Crystal	Space group	Functional	Remark	Result	experiment
vanadium tetraphosphide (VP4)	C2/c	r2SCAN and PBEsol+U	-	ε∞ 18.4; vibrational part of the static dielectric constant 1.83; RI 4.29; birefringence 0.472; normal-incidence reflectance below the band gap 0.387; electronic polarizability αe 16.9 Å³ per formula unit	-
Sr2ZnSnS5	Cmc21	hybrid DFT (HSE06)	-	ε∞ 5.62; RI 2.37; birefringence 0.111; normal-incidence reflectance below the band gap 0.165; electronic polarizability αe 30.4 Å³ per formula unit	-
Ba3Al2N4	Pnna	DFT (r2SCAN)	-	ε∞ 5.95; vibrational part of the static dielectric constant 22.8; RI 2.44; birefringence 0.058; normal-incidence reflectance below the band gap 0.175; electronic polarizability αe 23.7 Å³ per formula unit	-
Sr3CaSe4	P4/mmm	hybrid DFT (HSE06)	-	ε∞ 4.72; RI 2.17; birefringence 0.001; normal-incidence reflectance below the band gap 0.137; electronic polarizability αe 31.0 Å³ per formula unit	-
Rb4SnO4	P-1	DFT (r2SCAN)	-	ε∞ 2.81; vibrational part of the static dielectric constant 5.15; RI 1.68; birefringence 0.020; normal-incidence reflectance below the band gap 0.064; electronic polarizability αe 18.3 Å³ per formula unit	-
YF3	Cmcm	hybrid DFT (HSE06)	-	ε∞ 2.48; RI 1.57; birefringence 0.066; normal-incidence reflectance below the band gap 0.050; electronic polarizability αe 3.77 Å³ per formula unit	YF3 (Pnma): electronic permittivity 2.453 (along c, 295 K, polarized infrared reflectance), refractive index 1.46 (at 2500 nm)
GaNbF6	P312	DFT (r2SCAN)	has imaginary modes	ε∞ 2.54; RI 1.59; birefringence 0.068; normal-incidence reflectance below the band gap 0.052; electronic polarizability αe 11.4 Å³ per formula unit; maximum polar-mode LO frequency ωLO 697 cm^-1	-
LuCu3S3	R-3	DFT (r2SCAN)	-	ε∞ 8.67; lowest optical phonon frequency ω_opt(Γ) 75 cm^-1; top of the phonon spectrum at Γ with the LO–TO correction applied 332 cm^-1	-
CsGdHgSe3	Cmcm	r2SCAN+rVV10 and PBEsol	-	ε∞ 6.51; vibrational part of the static dielectric constant 6.82; RI 2.55; birefringence 0.530; normal-incidence reflectance below the band gap 0.191; electronic polarizability αe 29.0 Å³ per formula unit	-
CaMg(PO4)F	C2/c	hybrid DFT (HSE06)	-	ε∞ 2.56; RI 1.60; birefringence 0.029; normal-incidence reflectance below the band gap 0.053; electronic polarizability αe 7.42 Å³ per formula unit	refractive index 1.594 (isokite, at 589 nm, monoclinic)
BaAg2TiF8	P2/m	hybrid DFT (HSE06)	-	ε∞ 2.52; RI 1.59; birefringence 0.032; normal-incidence reflectance below the band gap 0.052; electronic polarizability αe 15.1 Å³ per formula unit	-
Mg2Si5N8	Cc	DFT (r2SCAN)	-	ε∞ 3.90; vibrational part of the static dielectric constant 5.54; RI 1.98; birefringence 0.039; normal-incidence reflectance below the band gap 0.107; electronic polarizability αe 19.8 Å³ per formula unit	-
HgGa4As4S	R3m	DFT (r2SCAN)	-	ε∞ 11.2; vibrational part of the static dielectric constant 3.83; RI 3.35; birefringence 0.028; normal-incidence reflectance below the band gap 0.292; electronic polarizability αe 43.0 Å³ per formula unit	-
yttrium molybdate (Y2Mo3O12)	Pba2	hybrid DFT (HSE06)	-	ε∞ 3.12; RI 1.77; birefringence 0.045; normal-incidence reflectance below the band gap 0.077; electronic polarizability αe 28.0 Å³ per formula unit	Y2Mo3O12 (phase not stated): refractive index 2.031 (at 589 nm)
CaCoGeO4	Pnma	r2SCAN+U and HSE06	-	ε∞ 3.19; vibrational part of the static dielectric constant 4.64; RI 1.79; birefringence 0.109; normal-incidence reflectance below the band gap 0.080; electronic polarizability αe 9.10 Å³ per formula unit	-
Bi6HfO8(PO4)2	C2	DFT (r2SCAN)	-	ε∞ 4.63; vibrational part of the static dielectric constant 30.1; RI 2.15; birefringence 0.127; normal-incidence reflectance below the band gap 0.133; electronic polarizability αe 46.6 Å³ per formula unit	-